{"formula": "Ga3AlO6", "sg": "R3", "case": "+1.5% uniaxial strain along [0001], other dimensions held", "xc": "HSE06@PBE", "calculated lowest direct bandgap [eV]": 5.033, "experiment": "Al0.5Ga1.5O3 (alloy, monoclinic beta, C2/m): band gap 5.15 eV (film, XPS energy loss onset)"}
{"formula": "Al2GaAs3", "sg": "P3m1, No. 156", "xc": "PBE0", "calculated lowest direct bandgap [eV]": 2.595}
{"formula": "hawleyite (CdS)", "case": "+0.75% (110) biaxial strain", "xc": "LDA", "calculated lowest direct bandgap [eV]": 0.895, "experiment": "unstrained CdS (zincblende, F-43m): band gap 2.4 eV (300 K, direct)"}
{"formula": "zinc-blende CdSe", "case": "+0.8% (001) biaxial strain", "xc": "PBE+D3(BJ)", "calculated lowest direct bandgap [eV]": 0.494, "experiment": "unstrained CdSe (sphalerite, F-43m): band gap 1.7 eV (300 K, direct)"}
{"formula": "zinc-blende InP", "sg": "F-43m", "case": "at 4 GPa", "xc": "WC", "calculated lowest direct bandgap [eV]": 0.831, "experiment": "InP (zincblende, F-43m) at ambient pressure: band gap 1.42 eV"}
{"formula": "rock-salt BaSe", "xc": "PBEsol", "calculated lowest direct bandgap [eV]": 2.029, "experiment": "smallest direct gap 3.66 eV (NaCl structure, 2 K, at X)"}
{"formula": "Hf3N2O3", "sg": "Cmcm", "case": "+2.25% uniaxial strain along [001]", "xc": "PBE", "calculated lowest direct bandgap [eV]": 3.361}
{"formula": "LaCuOSe", "sg": "P4/nmm", "case": "+3% biaxial strain in the (001) plane", "xc": "GW (G0W0@PBE)", "calculated lowest direct bandgap [eV]": 2.327, "experiment": "unstrained LaCuOSe (P4/nmm): band gap 2.8 eV (powder, diffuse reflectance absorption edge)"}
{"formula": "ordered GaSe0.75S0.25", "sg": "P3m1, No. 156", "xc": "HSE06@PBE", "calculated lowest direct bandgap [eV]": 1.639}
{"formula": "BiSbSe3", "case": "atomically thin sheet, bilayer, parallel stacking, Se above subsurface Se", "xc": "rev-vdW-DF2", "calculated lowest direct bandgap [eV]": 0.422}
{"formula": "ZnGeN2", "sg": "R-3m, No. 166", "case": "-1.2% (0001) biaxial strain", "xc": "PBE0@PBE", "calculated lowest direct bandgap [eV]": 3.013, "experiment": "unstrained ZnGeN2 (Pna21): band gap 3.2 eV (powder, diffuse reflectance at room temperature)"}
{"formula": "O3-CoNaO2", "sg": "R-3m, No. 166", "case": "under an applied pressure of 2.5 GPa", "xc": "GLLB-SC", "calculated lowest direct bandgap [eV]": 2.625}